{"compound": "Ba1 Er2 O10 Si3", "space_group": "P2_1/m", "method": "r2SCAN shifted to the HSE06 gap", "refractive index n_b at 589 nm": 1.72, "refractive index at 589 nm at 43° to the c axis": 1.73, "refractive index for 589 nm light polarised at an angle of 26° to the a-axis": 1.74}
{"compound": "Br3 Cl1 Cu1 Tl2", "space_group": "Immm", "method": "r2SCAN+rVV10", "N(E_F) with SOC [per eV per atom]": 0.16}
{"compound": "BaGeSe2", "space_group": "C2/c", "method": "r2SCAN+rVV10 shifted to the HSE06 gap", "refractive index n (λ → ∞)": 2.65, "high-frequency relative permittivity": 7.03, "real part of the complex refractive index at 589 nm": 3.02, "double refraction at long wavelengths": 0.308, "optical birefringence at 589 nm": 0.359, "threshold energy for direct absorption of 1 per micrometer [eV]": 2.27}
{"compound": "NiPd3Au2Al3", "space_group": "I4mm", "system": "(001) surface, slab: large", "method": "r2SCAN", "r2SCAN-calculated hydrogen adsorption energy ΔE_H [eV]": 0.07, "r2SCAN-calculated oxygen adsorption energy ΔE_O [eV]": 2.68, "hydrogen adsorption energy minus oxygen adsorption energy with the r2SCAN meta-GGA functional [eV]": -2.61}
{"compound": "Ba2NiRhSi2", "space_group": "P-4m2", "method": "r2SCAN+rVV10", "product of resistivity and electron mean free path along the least favourable axis [×10⁻¹⁶ Ω m²]": 83.5}
{"compound": "Co2SbAs", "space_group": "Pmma", "method": "HSE06", "theoretical E_gap [eV]": 0.00}
{"compound": "PuHF", "space_group": "P4/nmm", "method": "r2SCAN", "modulus of the Pu atomic spin moment with SO coupling [Bohr magnetons]": 4.51, "total spin mag. moment incl. SO coupling [μB per formula unit]": 5.79}
{"compound": "orthorhombic SiP", "space_group": "Cmc21", "method": "r2SCAN0", "theoretical E_gap [eV]": 2.94, "experimental value": "band gap 1.71 eV"}